DFT results

| Crystal | Space group | Method | Result | experiment |
|---|---|---|---|---|
| cotunnite-type ZrO2 | Pnma | HSE06 | calculated energy band gap 4.44 eV | ZrO2 (P21/c): band gap 5.5 eV |
| AgAl<sub>4</sub>LaS<sub>8</sub> | R3m | HSE06 | calculated energy band gap 2.50 eV | - |
| Al<sub>3</sub>PAs<sub>2</sub> | Imm2 | PET-OMat-S (machine-learned potential) | θ<sub>D</sub> from the mean sound velocity 420.4 K | - |
| PtNi<sub>3</sub>Si<sub>8</sub> | Pm-3m | PBEsol | V/N 13.8 Å3/atom | - |